{"compound": "V3WMn2", "space_group": "P4/mmm, no. 123", "method": "r2SCAN", "volume [Å³/atom]": 13.7}
{"compound": "HfV2O4", "space_group": "I41/amd, no. 141", "method": "HSE06", "volume [Å³/atom]": 10.4}
{"compound": "CrMn2Fe", "space_group": "Fm-3m, no. 225", "method": "r2SCAN", "volume [Å³/atom]": 12.6}
{"compound": "PbSnSSe", "space_group": "R3m, no. 160", "method": "CHGNet 0.3.0 (machine-learned potential)", "volume [Å³/atom]": 27.4}
{"compound": "BaAu4Ge12", "space_group": "Im-3, no. 204", "method": "r2SCAN", "volume [Å³/atom]": 20.4}
{"compound": "Ta5TiN6", "space_group": "Imm2, no. 44", "method": "r2SCAN", "volume [Å³/atom]": 11.2}
{"compound": "Mg3HfPt4", "space_group": "Pmma", "method": "r2SCAN", "volume [Å³/atom]": 16.2}
{"compound": "Y2Si4N7", "space_group": "Cm", "method": "r2SCAN", "volume [Å³/atom]": 12.2}
{"compound": "CuHg2GaS4", "space_group": "I-4", "method": "r2SCAN", "volume [Å³/atom]": 22.0}
{"compound": "FeB-type YbAg", "method": "r2SCAN", "volume [Å³/atom]": 25.2, "observed": "volume = 26.72 Å³/atom (diffraction)"}
{"compound": "Sr2CaBiO6", "space_group": "P21/c", "method": "r2SCAN", "volume [Å³/atom]": 15.1}
{"compound": "In6BP4As3", "space_group": "R3m, no. 160", "method": "GFN1-xTB (tight binding)", "volume [Å³/atom]": 25.1}
{"compound": "Li3Sr2CaBi3", "space_group": "P63/mcm, no. 193", "method": "r²SCAN+rVV10", "volume [Å³/atom]": 28.0}
{"compound": "VAs", "space_group": "Cmcm", "method": "r2SCAN", "volume [Å³/atom]": 16.4}
{"compound": "Zr4NiP", "space_group": "P4/mcc, no. 124", "method": "r2SCAN", "volume [Å³/atom]": 18.6}
{"compound": "Ru5Co3", "space_group": "Im-3m", "method": "r2SCAN", "volume [Å³/atom]": 13.5}
{"compound": "BiWO4", "space_group": "Cmcm, no. 63", "method": "r²SCAN+U", "volume [Å³/atom]": 13.7}
{"compound": "Ba2SnPbO6", "space_group": "C2/m", "method": "PBEsol", "volume [Å³/atom]": 14.8}
{"compound": "Sr2HfAlO6", "space_group": "Fm-3m, no. 225", "method": "PBEsol", "volume [Å³/atom]": 12.3}
{"compound": "In3Sc2N5", "space_group": "C2/m", "method": "PBEsol", "volume [Å³/atom]": 12.0}
{"compound": "Sn3Si2Ge", "space_group": "Imm2, no. 44", "system": "(001) biaxial strain, ε = -0.5%", "method": "PBE0-1/3", "volume [Å³/atom]": 26.9}
{"compound": "Cs3KAg2F9", "space_group": "P-3m1, no. 164", "method": "r2SCAN", "volume [Å³/atom]": 18.6}
{"compound": "W2MoAl8", "space_group": "C2/m, no. 12", "method": "r2SCAN", "volume [Å³/atom]": 14.9}
{"compound": "VTi2Si3C6", "space_group": "P3m1, no. 156", "system": "under an applied pressure of 6 GPa", "method": "WC", "volume [Å³/atom]": 11.1}
{"compound": "Li4GdBiO6", "space_group": "C2, no. 5", "method": "r2SCAN", "volume [Å³/atom]": 11.4}
{"compound": "TiIrPt", "space_group": "P63/mmc", "method": "LDA", "volume [Å³/atom]": 14.5}
{"compound": "Rh3Pt", "space_group": "Pm-3m, no. 221", "method": "PBEsol", "volume [Å³/atom]": 13.9}
{"compound": "Y3Fe2Si3", "space_group": "Cmcm", "method": "r2SCAN", "volume [Å³/atom]": 18.9}
{"compound": "Ti3Mo3B4", "space_group": "Amm2, no. 38", "method": "r2SCAN", "volume [Å³/atom]": 11.4}
{"compound": "MgSe", "space_group": "R3m", "method": "r2SCAN", "volume [Å³/atom]": 26.3}
{"compound": "Ti5TaC5", "space_group": "C2/m, no. 12", "method": "r2SCAN", "volume [Å³/atom]": 11.2}
{"compound": "RuIrGa2", "space_group": "P4/mmm, no. 123", "method": "r2SCAN", "volume [Å³/atom]": 13.6}